Sr₆NiPt (space group P3̄1c)
functional: r²SCAN
bandgap calculated with spin–orbit coupling (SOC): 0.00 eV

SiP₂S₆ (space group R3)
functional: HSE06
calculated direct band gap: 2.81 eV
bandgap calculated with spin–orbit coupling (SOC): 2.55 eV

YZnPO (space group R3̄m), substitutional F impurity at the O site, growth conditions giving the lowest defect formation energy
functional: r2SCAN with HSE06 band edges
E_form at the VBM (q = +1): -0.34 eV

In₂Ga₃Al₃N₈ (space group Cm), neutral Al on the Ga site (site 2 of 3), calculated in a cell of 32 atoms
functional: LDA
calculated widest band gap in the vicinity of the Fermi level: 1.505 eV
calculated highest occupied to lowest unoccupied eigenvalue gap: 1.505 eV

F-43m GaP(110) on F-43m AlP(110)
functional: r2SCAN+rVV10 with dielectric-dependent hybrid r2SCAN band edges
ΔEv (GaP relative to AlP): 0.72 eV
experimental value: the interface of AlP with GaP (zincblende): valence band offset 0.55 eV (GaP's edge is the higher)

CdSn₅O₆, freestanding sheet
functional: r2SCAN+rVV10
calculated minimum direct band gap: 1.736 eV

TlAgMn2Br6 (space group C2/c)
functional: r2SCAN+U+rVV10
NN Mn–Br separation: 2.50 Å
NN Ag–Br separation: 2.61 Å
NN Tl–Br separation: 3.21 Å

Ta₂MoWCo₈ (space group P4̄m2)
functional: HSE06
D(E) averaged from about 0.4 eV below to about 0.4 eV above EF: 0.837 states/eV per atom

LaCu₃S₃ (space group R3̄)
functional: r²SCAN
me*: 0.88 m0

cubic CoAl₂O₄(111) on rhombohedral RbTmO₂(0001)
functional: r2SCAN+rVV10
work of separation: 0.32 J m-2
minimum interfacial distance: 2.93 Å
dipole-induced potential shift at the interface: 3.18 eV

MgSnO3 (space group P21/m), -1.5% biaxial strain in the (001) plane
functional: MACE-MPA-0+D3(BJ) (machine-learned potential)
elastic strain energy: 2.869 meV atom⁻¹
mean in-plane stress σ∥ (positive = tensile): -2.260 GPa

o-MAX ScMo₂AlC₂
functional: r²SCAN
plasma frequency along the a axis: 2.9 eV
Drude plasma energy ħω_p in the c direction: 2.5 eV

alpha-Li2IrO3 (space group C2/m)
functional: LDA
remark: without LO-TO splitting
highest Γ-point phonon frequency: 636 1/cm
experimental value: highest zone-centre phonon 640 cm⁻¹ (powder, micro-Raman)

Cu₂Ag (space group Cmcm), with the lattice vectors of Cu₂In
functional: LDA
D(E) averaged from about 0.2 eV below to about 0.2 eV above EF: 0.317 states/eV per atom

Mn4GaSiC2 (space group P-6m2)
functional: r²SCAN
interband contribution to ε2 at 3 eV: 15
interband contribution to ε2 at 5 eV: 13

Rb3AsCl6 (space group P21/c)
functional: r2SCAN+rVV10
me*: 2.00 m0

Cs5ScO4 (space group Pmmn)
functional: r2SCAN+rVV10
electron DOS mass mde: 0.65 m0
effective density of states in the conduction band at 300 K: 1.3e+19 per cm³
E_CB2 − E_CB1: 0.55 eV
hole effective mass: 3.4 m0
DOS effective mass m*_DOS (holes): 3.7 m0
NV (300 K): 1.8e+20 per cm³

InAl₅As₅Sb (space group Pm), neutral As on the Al site (site 5 of 5), relative to the pure elements, supercell of 24 atoms
functional: HSE06
remark: doubtful: it includes the strain energy of another functional's geometry
E_form: 2.56 eV

HfZrO4 (space group P21)
functional: r²SCAN
specific heat c at T = 300 K: 0.343 J/(g K)

Zr6RhIn (space group R-3)
functional: r²SCAN
ħω_p: 3.02 eV
RMS Fermi velocity: 2.67 ×10⁵ m/s
product of electrical resistivity ρ and carrier mean free path λ: 15.8 ×10⁻¹⁶ Ω m²
minimum plasma frequency: 2.80 eV
maximum plasma frequency: 3.12 eV
resistivity–mean free path product along the best axis: 15.1 ×10⁻¹⁶ Ω m²

Ni₃Cu (space group C2/m)
functional: r²SCAN
distance between nearest nickel atoms: 2.45 Å
distance between nearest copper atoms: 2.47 Å

Co₃AuSb₁₂ (space group R3̄)
functional: r2SCAN+rVV10
ħω_p: 2.45 eV
RMS Fermi velocity: 3.55 ×10⁵ m/s
product of electrical resistivity ρ and carrier mean free path λ: 31.7 ×10⁻¹⁶ Ω m²
minimum plasma frequency: 2.39 eV
maximum plasma frequency: 2.48 eV
resistivity–mean free path product along the best axis: 31.0 ×10⁻¹⁶ Ω m²

K₃SmAs₂S₈ (111̄) (space group C2/c), top layer half a plane of K, then half a plane of K, half a plane of K and 3 S, from the bulk band edges
functional: HSE06
remark: 4f levels left out
CBM depth below vacuum: 2.18 eV

LaIrCuGa₂ (space group P4/nmm)
functional: r²SCAN
real part of the dielectric function at 633 nm: -3.1
ε2 at 633 nm: 19

Mg2ZrSnO6 (space group R3), electrons
functional: HSE06 + spin-orbit coupling
highest power factor normalised by the relaxation time at 300 K: 11 ×10¹⁰ W/(m K² s)
highest power factor normalised by the relaxation time at 600 K: 30 ×10¹⁰ W/(m K² s)
highest power factor normalised by the relaxation time at 900 K: 44 ×10¹⁰ W/(m K² s)

Sc₂NiRhAl₄ (space group Amm2)
functional: r²SCAN
electron occupation of the 3p subshell per aluminum atom: 2.4
DOS-weighted average of E − EF over occupied Al 3p states: -3.07 eV

EuAmZrTiO₆ (space group F4̄3m)
functional: r2SCAN+U
NN Ti–O separation: 1.96 Å
NN Zr–O separation: 2.07 Å
NN Am–O separation: 2.85 Å
NN Eu–O separation: 2.85 Å

CsKSb (space group Pnma)
functional: r2SCAN+rVV10
ΔEf: -0.58 eV/atom

ω-Nb (space group P6/mmm), +3% uniaxial strain along [1-100]
functional: HSEsol
remark: without LO-TO splitting
highest Γ-point phonon frequency: 203 1/cm

Er₂CoSi₂ (space group C2/m)
functional: r²SCAN
interband contribution to ε2 at 0.5 eV: 39
interband contribution to ε2 at 0.75 eV: 32
interband contribution to ε2 at 1 eV: 27
interband contribution to ε2 at 1.25 eV: 25
interband contribution to ε2 at 1.5 eV: 20
interband contribution to ε2 at 2 eV: 15

monoclinic sodium manganese(III) oxide, calculated at 300 K
functional: r2SCAN+U
frequency ω at which the normalized cumulative κL reaches 50%: 155 1/cm
frequency ω at which the normalized cumulative κL reaches 90%: 338 1/cm

TaRe₂B (space group Pnma)
functional: r²SCAN
bulk modulus B: 341 GPa